{"formula": "ScHf4N5", "sg": "R-3m, no. 166", "xc": "r2SCAN", "convex hull distance ΔE_hull [meV/atom]": 22, "cohesion energy [eV/atom]": 7.32, "density of states at the Fermi level [per eV per atom]": 0.28, "band value of the electronic specific heat coefficient [mJ/(mol K²)]": 6.7, "ρ_calc [g/cm3]": 11.93, "E_form (SOC) [eV/atom]": -1.969}
{"formula": "1T-Ta2CS2", "sg": "P-3m1", "xc": "r²SCAN+rVV10", "convex hull distance ΔE_hull [meV/atom]": 14, "cohesion energy [eV/atom]": 7.19, "density of states at the Fermi level [per eV per atom]": 0.26, "band value of the electronic specific heat coefficient [mJ/(mol K²)]": 3.05, "ρ_calc [g/cm3]": 9.08, "E_form (SOC) [eV/atom]": -1.076}
{"formula": "SrGeSe2", "sg": "C2/c, no. 15", "xc": "r²SCAN+rVV10", "vib. entropy (50 K) [J/(mol K)]": 28.8, "vib. entropy (100 K) [J/(mol K)]": 72.0, "vib. entropy (200 K) [J/(mol K)]": 132.0, "vib. entropy (298 K) [J/(mol K)]": 170.0, "vib. entropy (600 K) [J/(mol K)]": 238.8, "vib. entropy (1000 K) [J/(mol K)]": 289.2}
{"formula": "a-Mo–B–P (54 at.% Mo, 40 at.% B and 6 at.% P)", "xc": "r2SCAN", "remark": "a learned potential made the glass", "density of states at the Fermi level [per eV per atom]": 0.47, "γ_bare [×10⁻⁴ k_B/K per atom]": 1.3}
{"formula": "Cr2NbWN4", "sg": "P3m1, no. 156", "xc": "PBEsol+DMFT", "electronic heat capacity coefficient [mJ/(mol K²)]": 9.832}
{"formula": "Ca2MgAu3Al4", "sg": "P-4m2, no. 115", "xc": "r2SCAN", "convex hull distance ΔE_hull [meV/atom]": 62, "cohesion energy [eV/atom]": 3.62, "density of states at the Fermi level [per eV per atom]": 0.48, "band value of the electronic specific heat coefficient [mJ/(mol K²)]": 11.2, "ρ_calc [g/cm3]": 6.50, "E_form (SOC) [eV/atom]": -0.601}
{"formula": "ordered AlAs0.25P0.75", "sg": "P-43m, no. 215", "xc": "a learned potential, harmonic, at constant volume, on a structure that the potential relaxed and DFT didn't", "harmonic heat capacity at 298 K by a learned potential [J/(mol K)]": 41.4}
{"formula": "AlSiCN", "sg": "P3m1, no. 156", "xc": "PBEsol", "heat capacity at 300 K under constant pressure [J/(mol K)]": 58.16, "S at 298.15 K [J/(mol K)]": 38.656, "direction-averaged n(0)": 2.416, "ne − no": 0.005}
{"formula": "Cu12Sb4S13 tetrahedrite", "xc": "r2SCAN", "convex hull distance ΔE_hull [meV/atom]": 12, "cohesion energy [eV/atom]": 3.60, "density of states at the Fermi level [per eV per atom]": 0.60, "band value of the electronic specific heat coefficient [mJ/(mol K²)]": 41.2, "ρ_calc [g/cm3]": 5.06, "E_form (SOC) [eV/atom]": -0.308, "experiment": "density 5.024 g/cm³ (tetrahedrite, 299 K, X-ray cell volume), formation enthalpy -929.8 kJ/mol (powder, 298 K, EMF with a Cu+ solid electrolyte)"}
{"formula": "Sc2SbSe", "sg": "P4/mmm, no. 123", "xc": "r2SCAN", "lowest optical phonon frequency at Γ (imaginary shown as negative) [cm-1]": 72.66, "mean coefficient of linear thermal expansion at T = 300 K [ppm/K]": 14.09, "linear thermal expansivity normal to the c-axis at 300 K [ppm/K]": 14.20, "CTE ∥ c at 300 K [ppm/K]": 13.85, "Grüneisen coefficient at a temperature of 300 K": 1.872, "heat capacity at 300 K under constant pressure [J/(mol K)]": 98.56}
{"formula": "zincblende cadmium(II) oxide (CdO)", "xc": "r²SCAN, quasi-harmonic to first order, at constant pressure, with the electrons' part, if any", "heat capacity at constant pressure at 300 K (r2SCAN) [J/(mol K)]": 42.6, "experiment": "CdO (Fm-3m): heat capacity 43 J/(mol K) (298 K)"}
{"formula": "Tl2UPuS4", "sg": "P2/m, no. 10", "xc": "r²SCAN+rVV10", "convex hull distance ΔE_hull [meV/atom]": 32, "cohesion energy [eV/atom]": 4.77, "density of states at the Fermi level [per eV per atom]": 0.32, "band value of the electronic specific heat coefficient [mJ/(mol K²)]": 6.16, "ρ_calc [g/cm3]": 7.85, "E_form (SOC) [eV/atom]": -1.370}
{"formula": "FeAuZn", "sg": "P4/nmm", "xc": "PBEsol+DMFT", "electronic heat capacity coefficient [mJ/(mol K²)]": 41.40}
{"formula": "PbCu2MnCl8", "sg": "P-1, no. 2", "xc": "r²SCAN+U+rVV10", "convex hull distance ΔE_hull [meV/atom]": 105, "density of states at the Fermi level [per eV per atom]": 0.31, "band value of the electronic specific heat coefficient [mJ/(mol K²)]": 8.8, "ρ_calc [g/cm3]": 3.89, "E_form (SOC) [eV/atom]": -0.990}
{"formula": "ErTiGe", "case": "(001) slab, slab thickness of about 8 Å", "xc": "PBEsol+DMFT", "electronic heat capacity coefficient [mJ/(mol K²)]": 7.287}
{"formula": "CaCo2As2(100) surface", "sg": "P4/nmm, no. 129", "case": "4.0 Å thin film", "xc": "PBEsol+DMFT", "electronic heat capacity coefficient [mJ/(mol K²)]": 27.300}
{"formula": "Ca5VO6", "sg": "C2/m, no. 12", "xc": "r²SCAN+U", "constant-volume heat capacity at 50 K [J/(mol K)]": 18, "constant-volume heat capacity at 100 K [J/(mol K)]": 91, "constant-volume heat capacity at 200 K [J/(mol K)]": 203, "constant-volume heat capacity at 298 K [J/(mol K)]": 248, "constant-volume heat capacity at 600 K [J/(mol K)]": 286, "constant-volume heat capacity at 1000 K [J/(mol K)]": 294}
{"formula": "C40 vanadium disilicide (VSi2)", "xc": "a learned potential, harmonic, on a structure that the potential relaxed and DFT didn't", "upper edge divided by lower edge of the lowest-frequency gap in the phonon spectrum computed with a machine-learning force field (1 without a gap)": 1, "zero-point energy from a machine-learned potential [meV/atom]": 56.5, "harmonic lattice entropy at 298 K from ML force field phonons [J/(mol K)]": 55.8, "experiment": "standard entropy 14 cal/(mol K) (298 K)"}
{"formula": "Er3Ag3Ga8", "sg": "Immm, no. 71", "xc": "r2SCAN", "convex hull distance ΔE_hull [meV/atom]": 0.0, "density of states at the Fermi level [per eV per atom]": 0.19, "band value of the electronic specific heat coefficient [mJ/(mol K²)]": 6.2, "ρ_calc [g/cm3]": 8.91}
{"formula": "RuPtPdCu", "sg": "F-43m, no. 216", "case": "lattice parameters set to FePtPdCu values", "xc": "PBEsol+DMFT", "electronic heat capacity coefficient [mJ/(mol K²)]": 30.832}
{"formula": "LiCa4B3N6", "sg": "Im-3m", "xc": "r2SCAN", "vib. entropy (50 K) [J/(mol K)]": 8, "vib. entropy (100 K) [J/(mol K)]": 52, "vib. entropy (200 K) [J/(mol K)]": 160, "vib. entropy (298 K) [J/(mol K)]": 251, "vib. entropy (600 K) [J/(mol K)]": 447, "vib. entropy (1000 K) [J/(mol K)]": 609}
{"formula": "Co3Ir2Si5", "sg": "C2/m", "case": "-1.6% uniaxial strain along [100]", "xc": "PBEsol+DMFT", "electronic heat capacity coefficient [mJ/(mol K²)]": 15.28}
{"formula": "Ca2Ni3Ge", "sg": "R-3m, no. 166", "xc": "r2SCAN", "convex hull distance ΔE_hull [meV/atom]": 64, "cohesion energy [eV/atom]": 3.98, "density of states at the Fermi level [per eV per atom]": 0.56, "band value of the electronic specific heat coefficient [mJ/(mol K²)]": 7.86, "ρ_calc [g/cm3]": 5.72}
{"formula": "Y2Co2Si2C", "sg": "C2/m, no. 12", "xc": "r2SCAN", "convex hull distance ΔE_hull [meV/atom]": 0.0, "cohesion energy [eV/atom]": 5.63, "density of states at the Fermi level [per eV per atom]": 0.50, "band value of the electronic specific heat coefficient [mJ/(mol K²)]": 8.33, "ρ_calc [g/cm3]": 5.65}
{"formula": "In5Ga2Sn", "sg": "P-1, no. 2", "xc": "r2SCAN", "cohesion energy [eV/atom]": 2.55, "density of states at the Fermi level [per eV per atom]": 0.41, "band value of the electronic specific heat coefficient [mJ/(mol K²)]": 7.76, "ρ_calc [g/cm3]": 6.93, "E_form (SOC) [eV/atom]": 0.061}
{"formula": "Ca3Pt2Au", "sg": "P4/mmm", "xc": "r2SCAN", "convex hull distance ΔE_hull [meV/atom]": 33, "cohesion energy [eV/atom]": 4.42, "density of states at the Fermi level [per eV per atom]": 0.30, "band value of the electronic specific heat coefficient [mJ/(mol K²)]": 4.32, "ρ_calc [g/cm3]": 9.00, "E_form (SOC) [eV/atom]": -0.864}
{"formula": "SrRuRhGe2", "sg": "I-4m2, no. 119", "xc": "r2SCAN", "convex hull distance ΔE_hull [meV/atom]": 0.0, "cohesion energy [eV/atom]": 4.98, "density of states at the Fermi level [per eV per atom]": 0.42, "band value of the electronic specific heat coefficient [mJ/(mol K²)]": 4.95, "ρ_calc [g/cm3]": 7.58}
{"formula": "BaNi2P2", "sg": "I4/mmm, no. 139", "xc": "PBEsol+DMFT", "electronic heat capacity coefficient [mJ/(mol K²)]": 8.980}
{"formula": "NiAs-type niobium monosulfide (NbS)", "sg": "P63/mmc, no. 194", "case": "under uniaxial strain of -1.5% in the [11-20] direction", "xc": "PBEsol+DMFT", "electronic heat capacity coefficient [mJ/(mol K²)]": 3.802}
{"formula": "K3AgCu2Cl8", "sg": "P-3m1, no. 164", "xc": "r²SCAN+rVV10", "convex hull distance ΔE_hull [meV/atom]": 66, "cohesion energy [eV/atom]": 3.14, "density of states at the Fermi level [per eV per atom]": 0.41, "band value of the electronic specific heat coefficient [mJ/(mol K²)]": 13.4, "ρ_calc [g/cm3]": 2.90}
{"formula": "a-Ge–As–Te–Se (36 at.% Ge, 16 at.% As, 31 at.% Te and 17 at.% Se)", "xc": "r²SCAN+rVV10", "remark": "a learned potential made the glass", "phonon entropy at 300 K [k_B per atom]": 5.11, "vibrational zero-point energy [meV/atom]": 24.4}
{"formula": "TiNbZn", "sg": "Fmm2, no. 42", "xc": "r2SCAN", "convex hull distance ΔE_hull [meV/atom]": 62, "cohesion energy [eV/atom]": 4.31, "density of states at the Fermi level [per eV per atom]": 0.57, "band value of the electronic specific heat coefficient [mJ/(mol K²)]": 4.02, "ρ_calc [g/cm3]": 6.95}